Calculated properties

crystal; symmetry; case; measured; method; remark; result
HfNb5Mo6; Immm; -; -; r²SCAN; -; "unscreened free-carrier plasma energy ħω_p 7.33 eV; smallest principal Drude plasma energy ħω_p 6.89 eV; lowest plasmon energy 10.95 eV; plasmonic FOM (−Re ε/Im ε) at 633 nm 0.16; solar energy absorption of an opaque layer 32 %; VLT (10 nm film) 21 %"
InSn4S5; #87; -; -; r²SCAN; -; "unscreened free-carrier plasma energy ħω_p 2.46 eV; smallest principal Drude plasma energy ħω_p 2.36 eV; lowest plasmon energy 15.72 eV; interband absorption onset energy 0.49 eV; solar energy absorption of an opaque layer 51 %; VLT (10 nm film) 20 %"
C7H12O4; #5; -; -; r2SCAN+rVV10; -; energy spacing of the two uppermost valence bands 0.04 eV
Ba6Sr2Au; #225; -; -; r²SCAN; -; calculated electronic band gap 0.00 eV
Cs6Au2ICl2; C2/m; -; -; r2SCAN+rVV10; -; ΔH_f -1.22 eV per atom
InGaAs2 (100) [zincblende (110)]/InGaP2 (100) [zincblende (110)]; -; -; -; r2SCAN+rVV10 with dielectric-dependent hybrid r2SCAN band edges; not checked against measurements; "hole barrier from InGaAs2 into InGaP2 0.55 eV; electron barrier from InGaP2 into InGaAs2 -0.76 eV"
Zr2AuC; #194; -; -; r²SCAN; -; N(E) within ~0.2 eV of E_F 0.822 states/eV per atom
CaRh3P2; #12; -; -; r²SCAN; -; "unscreened free-carrier plasma energy ħω_p 2.51 eV; smallest principal Drude plasma energy ħω_p 1.26 eV; lowest plasmon energy 19.02 eV; solar energy absorption of an opaque layer 45 %; VLT (10 nm film) 24 %; hyperbolic spectral bandwidth Δ(ħω) 0.00 eV"
Mg2Ga2O5; #12; -; -; r²SCAN; -; ΔH_f -2.49 eV per atom
MoNi3; #223; Mo_Ni (q = 0), 32-atom cell; -; r²SCAN; -; calculated energy gap between occupied and unoccupied states 0.000 eV
Ac2S2Te; #164; -; -; LAK; -; calculated electronic band gap 2.77 eV
rhombohedral perovskite BiAlO3; -; Sn_Bi; -; r2SCAN with HSE06 band edges; -; "(1-/1+) transition level above the valence band 2.44 eV; (1-/1+) transition level below the conduction band 1.70 eV"
Ba3SrIr2O9; #164; -; -; r²SCAN; -; site-averaged Ir spin moment (incl. induced contributions) 1.99 Bohr magnetons
C12H10O12Pb3; #15; -; -; r2SCAN+rVV10; -; "energy above the convex hull 115 meV/atom; cohesive energy per atom 5.12 eV per atom; crystallographic density D_x 4.22 g/cm³; E_form (SOC) -0.784 eV per atom"
amorphous In2O3; -; Se on In's site; -; HSE; "this method missed its lab check; a learned potential made the glass; only 2 of 6 sites gave a value"; site-to-site standard deviation of the vertical transition level (+1 → +2) relative to the valence band maximum 0.08 eV
Pd5ZnSe; #123; -; -; r²SCAN; -; "real relative permittivity (n² − k²) at 633 nm -9.8; imaginary part of the relative permittivity at 633 nm 22"
Sc4Pd2CuIn; #166; -; -; r²SCAN; -; "hyperbolic spectral bandwidth Δ(ħω) 0.00 eV; mean imaginary part of the interband dielectric function from 800 to 2500 nm 28"
InAs/In0.8125Ga0.1875As on InP(001); -; -; -; HSE06 + spin-orbit coupling; -; "electron barrier from InAs into In0.8125Ga0.1875As 0.0508 eV; hole barrier from InAs into In0.8125Ga0.1875As 0.0521 eV; calculated band gap E_g of InAs 0.319 eV; calculated band gap E_g of In0.8125Ga0.1875As 0.421 eV"
Y3Ni2O6; #139; -; -; MACE-MPA-0 (machine-learned potential); -; lowest zone-centre optic mode frequency (negative when imaginary) 46.12 cm-1
Cd5TeS4; I-4; -; CdS0.8Te0.2 (alloy): optical gap 2.0 eV (film, direct allowed transition, Tauc plot); HSE; -; calculated electronic band gap 1.87 eV
GeSi; #187; -; -; r²SCAN; -; "phonon frequency ω of the mode with the highest Raman intensity 263 cm-1; percentage share of the strongest Raman line in the spectrum's area 49; Raman scattering efficiency of the most intense mode 3200 ×10⁻⁹ per cm per sr; total Raman scattering efficiency S 6500 ×10⁻⁹ per cm per sr; directionally averaged high-frequency permittivity 12.80"
BiU2N2; #139; -; -; r²SCAN; -; "μ_0M_s 0.37 T; electron spin polarisation at ε_F 68 %"
ZrCuIn; #216; -; -; r²SCAN; -; "modulus of rigidity 64 GPa; elastic modulus (E) 160 GPa"
AgGa4Al5; #12; -; -; r²SCAN; -; "average Ag Bader charge -0.72 e; average Ga Bader charge -0.56 e; average Al Bader charge 0.59 e"
CsMgPuSe3; #63; -; -; r2SCAN+rVV10; -; effective mass of electrons 15.00 mₑ
thorite (ThSiO4); -; -; formation enthalpy -2118 kJ/mol (by oxide melt solution calorimetry); r²SCAN; -; ΔH_f -3.68 eV per atom
Sc4ZnAl3; #166; -; -; r²SCAN; -; "average Bader volume per Sc atom 12.6 Å³; average Bader volume per Zn atom 23.1 Å³; average Bader volume per Al atom 26.3 Å³"
Zr5Pt; #123; -; -; r²SCAN; -; "DOS at E_F with SOC 1.08 per eV per atom; cohesion energy calculated with SO coupling 5.86 eV per atom"
Cs2MnO4; #9; -; -; r2SCAN+U; -; ΔH_f -1.67 eV per atom
KOH; #14; -; -; vdW-DF3-opt2; -; calculated lowest direct bandgap 3.87 eV
Fe (110) deposited on MgAl2O4 (110); -; -; -; r2SCAN+rVV10; -; "minimum interfacial distance 1.99 angstrom; interface dipole Δ 1.28 eV"
TlCu2MoCl8; #2; -; -; r2SCAN+U+rVV10; -; "magnitude of the Cu spin magnetic moment with spin-orbit coupling 0.33 Bohr magnetons; magnitude of the Mo spin magnetic moment with spin-orbit coupling 1.46 Bohr magnetons"